Calculated properties

the tetragonal CdZnTe<sub>2</sub>(100) [zincblende (110)]/cubic InAs(110) heterojunction was studied in r2SCAN+rVV10 with HSE06 band edges (remark: not checked against measurements), where its valence band offset ΔE<sub>v</sub> (positive if lower in InAs) equals -0.10 eV and its conduction band offset ΔE<sub>c</sub> (positive if lower in InAs) equals 1.14 eV.
NaCl-type strontium oxide (under uniaxial strain of +1.5% in the [001] direction) was studied in PET-OMat-S (machine-learned potential), where its strain energy per atom equals 1.524 meV atom⁻¹ and its axial stress under uniaxial loading (tensile positive) equals 1.833 GPa.
hcp scandium was studied in DFT (PBEsol), where its modulus of elasticity in shear (isotropic) equals 34.6 GPa, its Young's modulus (isotropic average) equals 86.5 GPa, its orientation-averaged Poisson's ratio equals 0.249, its c<sub>11</sub> equals 107 GPa, its c<sub>12</sub> equals 39.0 GPa and its c<sub>13</sub> equals 29.6 GPa. As measured, it has a shear modulus of 29.1 GPa (CRC handbook value), a Young's modulus of 75.2 GPa (α, hcp, 300 K), a Poisson's ratio of 0.279 (hcp, α, 298 K), a C11 of 99.3 GPa (α, hcp, 300 K), a C12 of 39.7 GPa (hexagonal, single crystal, 298 K) and a C13 of 29.4 GPa (single crystal).
K1 Pa1 Rb2 S4 in P2/m, No. 10 was studied in HSE06 hybrid DFT, where its calculated smallest direct band-gap energy E<sub>g</sub>,dir equals 2.98 eV, its calculated E<sub>g</sub> (with SOC) equals 2.53 eV and its calculated min. direct gap (incl. SOC) equals 2.76 eV.
C1 Sc2 Sn1 in R-3m, No. 166 was studied in SevenNet-0 (machine-learned potential) (remark: without LO-TO splitting), where its highest-frequency Γ mode without LO–TO splitting equals 431 1/cm.
Within r2SCAN meta-GGA, Hf1 Ir2 Sb2 Ti1 in Pm, No. 6 is found to have a Sb 5s orbital occupancy per atom of 1.5, an antimony 5s band centre (filled states only, valence band top at zero) of -10.20 eV, a Sb 5p orbital occupancy per atom of 3.6 and an antimony 5p band centre (filled states only, valence band top at zero) of -3.76 eV.
Within a model fitted to full electron-phonon transport (PBEsol, on bands fitted to HSE06's, with spin-orbit coupling), 2H-silicon (carriers: holes) is found to have a maximum p-type power factor (direction-averaged, from a model fitted to full matrix elements) of 35 μW/(cm K²).
Within r2SCAN+SOC, In1 S1 Tl1 in Cmcm, No. 63 (under biaxial strain of -2.4% in the (001) plane, other dimensions fixed) is found to have a mean density of states in a window of roughly ±0.2 eV centred on E<sub>F</sub> of 0.185 states/eV per atom.